GW (G₀W₀@PBE) run on 2H-silicon carbide, (10-10)-plane biaxial strain: +4.5% finished: calculated smallest direct gap = 4.760 eV [observed: unstrained SiC (3C, F-43m): smallest direct gap = 6.0 eV (298 K)]
GW (G₀W₀@PBE) run on tetragonal YTlSe2 (I4/mcm) finished: calculated smallest direct gap = 2.119 eV
PBEsol run on InGa2Al3N6 (Cm) finished: calculated smallest direct gap = 1.876 eV
HSE06@PBE run on cadmium telluride (CdTe), (001)-plane biaxial strain: +2.4% finished: calculated smallest direct gap = 1.270 eV [observed: unstrained CdTe (F-43m): band gap = 1.5 eV (bulk)]
HSE06@PBE run on tetragonal silver perrhenate (AgReO4) (I41/a) finished: calculated smallest direct gap = 3.917 eV
LDA run on orthorhombic CaMg4O5 (Immm) finished: calculated smallest direct gap = 4.440 eV
r²SCAN+D4 run on ZnHgS2 (P-4m2), on the lattice of CdHgS2 finished: calculated smallest direct gap = 0.634 eV
HSE03 run on BiAsSeTe2, 2D sheet, keeping the BiInSeTe2 lattice finished: calculated smallest direct gap = 1.125 eV
PBEsol run on trigonal bismuth oxysulfide (Bi2O2S) (P-3m1) finished: calculated smallest direct gap = 1.987 eV
PBE run on monoclinic ordered Hf0.25Ti0.75O2 (P2/m) finished: calculated smallest direct gap = 1.961 eV
HSE06@PBE run on aluminum arsenide (AlAs), +1.6% [001] uniaxial strain, lateral dimensions fixed finished: calculated smallest direct gap = 2.604 eV [observed: unstrained AlAs (zincblende, F-43m): smallest direct gap = 3.03 eV (300 K, excitonic gap, high impurity content, photoluminescence)]
WC run on trigonal Sc2InN3 (P3m1) finished: calculated smallest direct gap = 1.782 eV
HSE06@PBE run on cubic beryllium molybdate (BeMoO4) (F-43m) finished: calculated smallest direct gap = 6.042 eV
GW (G₀W₀@PBE) run on zinc(II) oxide (ZnO), external pressure of 8 GPa finished: calculated smallest direct gap = 2.199 eV [observed: ZnO (P63mc) at ambient pressure: band gap = 3.3 eV (298 K)]
LDA run on orthorhombic TiZrCa2O6 (Amm2) finished: calculated smallest direct gap = 3.257 eV
GW (G₀W₀@LDA) run on tetragonal ordered In0.5Al0.5P (P-4m2), [100] axis strained uniaxially by -2.4% finished: calculated smallest direct gap = 2.303 eV [observed: In0.5Al0.5P (alloy, F-43m): smallest direct gap = 2.69 eV (film, 5 K)]
GW (G₀W₀@PBEsol) run on cubic boron nitride, +2% (111) biaxial strain, out-of-plane dimension fixed finished: calculated smallest direct gap = 10.62 eV [observed: BN (hexagonal (layered), P63/mmc): smallest direct gap = 6.42 eV (film, 300 K, photocurrent excitation spectroscopy)]
LDA run on wurtzite boron phosphide, [0001] axis strained uniaxially by +1% finished: calculated smallest direct gap = 2.774 eV [observed: BP (F-43m): smallest direct gap = 4.25 eV (film, photo- and electroreflectance)]
HSE03 run on T2-Al2MgC2 (P-3m1) finished: calculated smallest direct gap = 3.759 eV
HSE03 run on BiSbSeTe2, 2D sheet, bilayer, one layer rotated by 180°, Te directly above Sb finished: calculated smallest direct gap = 0.805 eV
GW (G₀W₀@PBE) run on zinc-blende BeS (F-43m), at 9 GPa finished: calculated smallest direct gap = 7.267 eV
GW (G₀W₀@PBEsol) run on tetragonal B3N2P (I-4m2) finished: calculated smallest direct gap = 2.534 eV
PBE0 run on wurtzite BeO (P63mc) finished: calculated smallest direct gap = 10.27 eV [observed: band gap = 10.5 eV (300 K, average over anisotropy)]
BLYP run on rhombohedral magnesium cyanamide (MgCN2) (R-3m), (0001)-plane biaxial strain: +2.4% finished: calculated smallest direct gap = 4.472 eV
PBE run on trigonal AlYN2 (P3m1) finished: calculated smallest direct gap = 2.442 eV
PBE run on rhombohedral lithium bismuthate (LiBiO3) (R-3c), keeping the LiNbO3 lattice finished: calculated smallest direct gap = 1.447 eV [observed: unstrained LiBiO3 (Pccn): band gap = 1.63 eV]
LDA run on cubic calcium fluorosilicate (CaSiF6) (Fm-3m) finished: calculated smallest direct gap = 7.483 eV
PBEsol run on vacancy-ordered double perovskite rubidium hexachlorostannate finished: calculated smallest direct gap = 2.449 eV [observed: optical gap = 4.42 eV (powder, diffuse reflectance)]
PBEsol run on wakefieldite (yttrium orthovanadate) finished: calculated smallest direct gap = 2.886 eV [observed: band gap = 3.8 eV]
GW (G₀W₀@PBEsol) run on cubic potassium telluride (K2Te) (Fm-3m), (001)-plane biaxial strain: +1% finished: calculated smallest direct gap = 3.665 eV
SCAN run on rhombohedral Al3In2P2As3 (R3m), (11-20)-plane biaxial strain: -1% finished: calculated smallest direct gap = 1.362 eV
HSE06@PBE run on orthorhombic ordered W0.25Mo0.75Se2 (Pmm2) finished: calculated smallest direct gap = 1.602 eV